First-principles data

r²SCAN predicts that tetragonal LaAuAl3 [#107] has an EPC constant λ of 0.22, a Σλ_ν/λ for the three lowest phonon branches (ν = 1–3) of 31 %, a SC transition temperature (Tc) of 0.00 K, an anisotropic superconducting transition temperature of 0.00 K, an electronic heat capacity coefficient renormalised by electron-phonon coupling of 3.4 mJ/(K² mol of formula units) and a spin-summed Fermi-level DOS of 0.24 per eV per atom. Measurements on it find a Sommerfeld coefficient of 3.24 mJ/(mol K²) (from the heat capacity, on a polycrystal).